With r²SCAN, we obtain for IrMnO4 (space group I4_1md) a formation energy per atom of -1.46 eV atom⁻¹. Calculations on Pd2PtAg (space group P4/mmm) with PET-OMAD-S (machine-learned potential) yield a compression modulus of 185 GPa. Calculations on A15 AuTa3 (+2.4% [110] uniaxial strain) with r²SCAN yield an average volume per atom of 17.8 Å³ per atom. Measurements on unstrained AuTa3 (Pm-3n) find a volume of 17.78 Å³/atom (diffraction). Calculations on GaY4GeTe2 (space group P2/m) with r2SCAN+rVV10 yield a real part of the relative permittivity at 633 nm of 3.9 and an absorptive part ε2 of the complex permittivity for 633 nm light of 8.2. With r²SCAN, we obtain for the (001) face of BiNi (space group Cmcm) (BiNi-terminated, with BiNi beneath) an out-of-plane displacement of outer nickel atoms (positive away from the slab centre) of -0.29 Å and an out-of-plane displacement of outer bismuth atoms (positive away from the slab centre) of 0.04 Å. Calculations on Pt6GaGe (space group I-42m) with vdW-DF3-opt2 yield an average volume per atom of 15.2 Å³ per atom. With r2SCAN with HSE06 band edges, we obtain for the point defect V_Se in GaAg2BSe4 (space group I-4) a zero-phonon line energy E_ZPL for capture of a hole by the defect with charge -1 of 1.64 eV, a lattice relaxation energy for hole capture by the -1 charge state of 0.47 eV, an average vibrational quantum for hole capture by a center of charge -1 of 25 meV, a classical nonradiative hole-trapping barrier (defect charge -1 before capture) of 0.73 eV, a free-to-bound emission peak (radiative hole capture, initial q = -1) of 1.17 eV and a PL band width W(300 K) for hole capture by the -1 state of 0.38 eV. Calculations on CaK3Cs3I8 (space group R-3m) with r2SCAN+rVV10 yield an average Cs Bader charge of 0.82 e, an average K Bader charge of 0.83 e, an average Ca Bader charge of 1.54 e and an average I Bader charge of -0.81 e.